First-principles data

DFT-r2SCAN predicts that Mg5Ag4Ga in No. 123 has a resistivity times mean free path along worst axis of 12.5 ×10⁻¹⁶ Ω m².
r2SCAN with HSE06 band edges predicts that a F-on-O substitution (F_O) in Rb2Na3ReO6 in No. 12 (4i site at (0.3, 0, 0.67)) (remark: further charges may be stable) has a zero phonon line (hole capture at charge 0) of 2.18 eV, a relaxation energy (hole capture at charge 0) of 0.93 eV, a mean phonon energy (hole capture at charge 0) of 79 meV, a lower bound on the Huang Rhys factor (hole capture at charge 0) of 11.8 and an emission peak if radiative (hole capture at charge 0) of 1.25 eV.
PET-OMAD-S (machine-learned potential) gives Y2HfTi3Ir4 in No. 21 (remark: without LO-TO splitting) a highest zone-center phonon frequency of 316 cm-1.
DFT-r2SCAN predicts that YPd in No. 63 has a colour CIELAB (L*) of 77, a colour CIELAB (a*) of -1, a colour CIELAB (b*) of 8 and a colour CIELAB (C*) of 8.
r2SCAN+rVV10 predicts that Au10Se15S7O21 in No. 1 (without spin polarization) has a density of 6.39 g/cm³ and a cohesive energy of 3.69 eV/atom.
DFT-r2SCAN predicts that PtIn6Ge2 in No. 189 has a plasma frequency of 5.52 eV, a rms Fermi velocity of 8.21 ×10⁵ m/s, a resistivity times mean free path of 14.2 ×10⁻¹⁶ Ω m², a lowest plasma frequency of 5.23 eV, a highest plasma frequency of 6.05 eV and a resistivity times mean free path along best axis of 12.9 ×10⁻¹⁶ Ω m².
DFT-r2SCAN predicts that BaPtO3 (barium platinate) in No. 12 has a bulk over shear modulus of 2.70, a longitudinal sound speed of 3.91 km/s, a transverse sound speed of 1.95 km/s, a mean sound speed of 2.18 km/s, a Debye temperature of 261 K and a minimum lattice thermal conductivity of 0.70 W/(m K).
DFT-r2SCAN gives the (100) surface plane of URh2Ge2 in No. 129 (t_film = 8.3 Å) (remark: not the ground state) a density of states within about 0.2 eV of the Fermi level of 0.733 states/eV per atom, a spin polarisation near the Fermi level of 33.66 % and a largest spin moment on one atom of 2.271 μB.
DFT-HSE06 gives SrGeIrO5 in No. 15 a computed band gap of 0.0 eV.
MACE-MPA-0 (machine-learned potential) predicts that CuFe3PtNi in No. 6 has a shear modulus (Hill average) of 63.09 GPa, a Young's modulus (Hill average) of 168.3 GPa, a Poisson's ratio (Hill average) of 0.334, a longitudinal speed of sound in a polycrystal of 4.885 km/s, a transverse speed of sound in a polycrystal of 2.438 km/s and an elastic Debye temperature of 349.6 K.
r2SCAN+rVV10 predicts that NaZnAsS3 in No. 11 has a mean electron effective mass of 0.43 m_e.
r2SCAN+U gives Ti4CO5 in No. 12 a density of 4.30 g/cm³.
r2SCAN+rVV10 predicts that C14H20N6NiS4 in No. 2 has a nearest neighbours (N–H) of 1.03 Å, a nearest neighbours (C–H) of 1.09 Å, a nearest neighbours (C–N) of 1.16 Å, a nearest neighbours (C–C) of 1.37 Å, a nearest neighbours (C–S) of 1.73 Å and a nearest neighbours (Ni–S) of 2.16 Å.
HISS gives PdInSn in No. 131 a computed band gap of 0.0 eV.
r2SCAN+U predicts that NiAsO4 in I41md has an isochoric specific heat at 298 K of 0.530 J/(g K).
revPBE0 gives Ba2SrV2O8 in R-3m an elastic constant C44 of 26.71 GPa, a highest zone-centre vibration of the computed cell of 921.2 cm⁻¹, a Poisson's ratio (Hill average) of 0.320, a longitudinal speed of sound in a polycrystal of 4.778 km/s, a transverse speed of sound in a polycrystal of 2.456 km/s and an elastic Debye temperature of 326.4 K.
RPA@r2SCAN predicts that MoSi2-type Au2Al in No. 139 has a formation energy of -0.3 eV/atom. As measured, Au2Al (γ) has a formation enthalpy of -104.7 kJ/mol.
DFT-r2SCAN gives La5NiZn4 in P4/mmm a formation energy of -0.3 eV/atom.
r2SCAN with HSE06 band edges predicts that K on Ba's site in BaSn2O3 in C2/c (in the growth that favours it most) has a formation energy with Fermi level at valence band top (charge 0) of 0.71 eV and a formation energy with Fermi level at valence band top (charge -1) of 0.75 eV.
DFT-r2SCAN predicts that La2ZnO4 in No. 62 has an electron density of states mass of 0.62 m_e, an effective density of conduction states at 300 K of 1.2e+19 per cm³, a distance to the next conduction band of 0.66 eV, a hole mass of 2.8 m_e, a hole density of states mass of 4.8 m_e and an effective density of valence states at 300 K of 2.6e+20 per cm³.
r2SCAN+rVV10 gives BaSr2Ir in No. 63 a shear modulus of 11.2 GPa, a Young's modulus of 28.3 GPa, a Poisson ratio of 0.27, a density of 5.54 g/cm³, a hydrostatic bulk modulus of 18.6 GPa and a universal anisotropy index of 0.65.
r2SCAN+rVV10 gives Pt in Fm-3m a volume of 15 Å³/atom. Experimentally, Pt (Fm-3m) has a volume of 15.08 Å³/atom (diffraction).
DFT-r2SCAN predicts that Ba2BiNbO6 in No. 148 has a mean Bader charge (Ba) of 1.59 e, a mean Bader charge (Bi) of 1.93 e, a mean Bader charge (Nb) of 2.84 e and a mean Bader charge (O) of -1.33 e.
AM05 predicts that Zn5S2Se2Te in No. 160 has a hole mass (harmonic mean over directions) of 0.262 m_e.
DFT-HSE06 gives amorphous 52.8Al2O3–40SiO2–7.2Sc2O3 (mol%) (remark: a learned potential made the glass) a computed gap with tail states of 5.621 eV.
DFT-r2SCAN gives Y5Co2Au in No. 140 a sizes of spin moments (with spin-orbit coupling, Co) of 1.21 μB.
DFT-HSE06 gives DyBiV2O8 in No. 119 a largest spin moment on one atom of 4.914 μB.
DFT-r2SCAN predicts that Er3Ni13B2 in No. 191 has a bulk modulus of 176 GPa.
DFT-r2SCAN gives a vacancy–S defect pair (V_N–S_N) in AlN (aluminum nitride) a binding energy (positive if they attract) (S_N(+1) + v_N(+2) → S_N–v_N(+3)) of -0.83 eV, a binding energy (positive if they attract) (S_N(+1) + v_N(+1) → S_N–v_N(+2)) of -0.34 eV, a binding energy (positive if they attract) (S_N(+1) + v_N(0) → S_N–v_N(+1)) of 0.49 eV, a binding energy (positive if they attract) (S_N(+1) + v_N(-1) → S_N–v_N(0)) of 1.26 eV, a binding energy (positive if they attract) (S_N(0) + v_N(-1) → S_N–v_N(-1)) of 1.60 eV and a binding energy (positive if they attract) (S_N(0) + v_N(-2) → S_N–v_N(-2)) of 1.46 eV.
dielectric-dependent PBE0 gives amorphous Lu0.9Al0.1O1.5 on monolayer MoS2 (remark: a learned potential made the glass; this method failed its lab check) a computed insulator gap of 5.723 eV.
DFT-r2SCAN predicts that BaSr2ZrO5 in No. 71 has a distance to the next valence band of 0.00 eV.
DFT-r2SCAN gives D019 Fe3Ga in No. 194 (ε_biax = +3% in the (0001) plane, all other strains zero) a density of states within about 0.2 eV of the Fermi level of 0.589 states/eV per atom, a spin polarisation near the Fermi level of -25.74 % and a largest spin moment on one atom of 2.611 μB. Experimentally, unstrained Fe3Ga (Fm-3m) has an ordered moment of 2.18 μB (for Fe, 298 K, site D).